First-principles data

At the r²SCAN level, Zr6AlTe2 (space group P-62m) shows a bulk resistivity times mean free path along the axis where the product is largest of 36.4 ×10⁻¹⁶ Ω m².
At the r²SCAN level, the half-Heusler MgAuSn(110) surface (MgAuSn-terminated, with MgAuSn beneath) shows an azimuthally averaged tensile surface stress of 0.8 N/m.
According to r²SCAN, hexagonal Sr$_{4}$OI$_{6}$ (space group P6$_{3}$mc, no. 186) has a Kurtz–Perry effective second-harmonic generation coefficient d$_{KP}$ of 1.01 pm/V, a maximum SHG coefficient d for parallel pump and harmonic polarizations of 1.10 pm/V and a Miller δ of 0.041 pm/V.
According to r²SCAN, tetragonal RuPt (space group P4/mmm, no. 123) (under +2.25% shear between [100] and [001]) has a density of electronic states g(E) within roughly 0.2 eV on either side of the Fermi level of 1.357 states/eV per atom, a Fermi-surface average of v$_{F}$ of 4.995 10⁵ m/s, a strain energy of 4.789 meV/atom and a shearing stress (τ) of 4.705 GPa.
According to r²SCAN, Y6Ir2Ge (space group Immm) has a per-atom electron population of the occupied Y(4d) states of 2.0, a centre of gravity of the occupied Y 4d states with respect to the Fermi energy of -1.97 eV, a per-atom electron population of the occupied Ir(5d) states of 8.1, a centre of gravity of the occupied Ir 5d states with respect to the Fermi energy of -2.92 eV, a per-atom electron population of the occupied Ge(4s) states of 1.5 and a centre of gravity of the occupied Ge 4s states with respect to the Fermi energy of -8.55 eV.
According to PET-OMat-S (machine-learned potential), triclinic AcAg$_{2}$BSe$_{3}$S (space group P1, no. 1) has a lowest zone-centre optic mode frequency (negative when imaginary) of 37.76 1/cm.
According to r²SCAN+rVV10, a neutral P vacancy in Cs2SiP2 (space group Ibam) (P-rich) has an E$_{f}$ (unrelaxed) of 2.98 eV and a net magnetic moment change Δμ of 1 μB.
At the r²SCAN level, tetragonal Nb$_{2}$Ni$_{2}$Au (space group P4/mbm, no. 127) shows a smallest nickel–nickel separation d$_{min}$ of 2.40 angstrom, a nearest-neighbour bond length d(Nb–Ni) of 2.52 angstrom and a nearest-neighbour bond length d(Ni–Au) of 2.67 angstrom.
According to r²SCAN, monoclinic Ti$_{4}$InSb (space group C2/m, no. 12) has a maximum spin moment within an atomic sphere of 0.61 μB.
At the r²SCAN+rVV10 level, monoclinic BaFe$_{2}$Se$_{3}$ (space group Pm, no. 6) (at 300 kelvin) shows a median speed of heat-carrying phonons along the lowest-κ direction of 0.69 km s⁻¹ and a median lifetime of heat-carrying phonons along the direction of lowest thermal conductivity of 2.2 ps.
According to r²SCAN, a V$_{\mathrm{O}}$-As$_{\mathrm{Ge}}$ pair in rutile GeO$_{2}$ has a metastable transition level ε(+2/+3) measured from the VBM of 0.62 eV, a metastable transition level ε(+1/+2) measured from the VBM of 0.48 eV, a metastable transition level ε(0/+1) measured from the VBM of 2.65 eV and a metastable transition level ε(−1/0) measured from the VBM of 2.65 eV.
According to r²SCAN, tetragonal CaZrPd$_{2}$ (space group P4/mmm, no. 123) has a plasma frequency of 4.60 eV, a root mean square (RMS) electron velocity on the Fermi surface of 5.18 ×10⁵ m/s, a resistivity–mean free path product (ρλ) of 12.8 ×10⁻¹⁶ Ω m², a lowest Drude plasma frequency of 3.91 eV, a largest principal plasma frequency of 4.91 eV and an electrical resistivity times electron mean free path (ρ·λ) for transport along the best axis of 11.8 ×10⁻¹⁶ Ω m².
At the r²SCAN level, cubic NbMnCo$_{4}$ (space group F-43m, no. 216) shows an interband ε$_{2}$ at 3 eV of 22 and an interband ε$_{2}$ at 5 eV of 9.2.
According to r²SCAN, YMn2GeC (space group Cmcm) has a formation energy of -0.45 eV per atom.
According to rev-vdW-DF2, trigonal V$_{5}$S$_{4}$Se$_{6}$ (space group P3m1, no. 156) (ε_[1-100] = -3.6%, uniaxial) has an atomic volume of 18.1 A^3/atom.
According to HISS+SOC, the monoclinic WGeAs(100) surface (space group C2/m, no. 12) (12.0 Å thick layer) has a calculated energy gap of 0.00 eV.
According to r²SCAN, beta-WB has a modulus of rigidity (G) of 209 GPa, a tensile modulus of 525 GPa, a ν of 0.26, a crystal density of 15.6 g/cm3, a bulk modulus of 361 GPa and a universal anisotropy of 0.19. Experimentally, it has a Young's modulus of 608 GPa (β, orthorhombic Bf CrB-type) and a density of 15.73 g/cm³ (orthorhombic high-temperature form). Experimentally, WB (I41/amd) has a bulk modulus of 381 GPa (powder, radial X-ray diffraction in a diamond anvil cell to 36 GPa).
According to r²SCAN+rVV10, cubic ZrO$_{2}$(110) with a SrTe(100) overlayer has a work of separation per unit area of 0.773 J m⁻², a minimum distance across the interface d$_{min}$ of 2.45 angstrom and an interface dipole potential step ΔV of 0.804 eV.
According to r²SCAN with HSE06 band edges, a Cu$_{\mathrm{Ga}}$ center in tetragonal CuGa$_{2}$AsS$_{2}$ (space group I-4m2, no. 119) (in the growth environment that most promotes this defect) (remark: further charges may be stable) has a defect formation energy at mid-gap of 0.97 eV.
At the r²SCAN level, ErSi (space group Cmcm) shows a real permittivity ε′ at 633 nm of 9.1 and an Im(ε) at 633 nm of 13.
According to r²SCAN with HSE06 band edges, a N$_{\mathrm{O}}$ center in rhombohedral InGaO$_{3}$ (space group R-3, no. 148) (remark: further charges may be stable) has an emission bandwidth at 300 K for hole capture by a center of charge -1 of 0.58 eV.
According to r²SCAN+U, monoclinic Ba$_{2}$Mo$_{3}$O$_{10}$ (space group C2/m, no. 12) (remark: without LO-TO splitting) has a highest phonon wavenumber at q = 0 (without LO–TO splitting) of 874 1/cm.
At the PBE0 level, a N$_{\mathrm{O}}$-F$_{\mathrm{O}}$ pair in rutile SnO$_{2}$ (remark: F_O–N_O(+6) can rearrange into a lower defect; F_O–N_O(+6) may not be converged; the host may rearrange around F_O–N_O(+6); N_O(+5) can rearrange into a lower defect; N_O(+5) may not be converged; the host may rearrange around N_O(+5)) shows a complex binding energy (F$_{\mathrm{O}}^{•}$ + N$_{\mathrm{O}}^{•••••}$ ⇌ (F$_{\mathrm{O}}$-N$_{\mathrm{O}}$)$^{••••••}$, isolated defects minus complex) of -1.12 eV.
According to r²SCAN, rhombohedral ZrAs (space group R3m, no. 160) has an atomic volume of 20.5 A^3/atom. In experiments on ZrAs (P63/mmc), the volume is 20.16 Å³/atom (diffraction).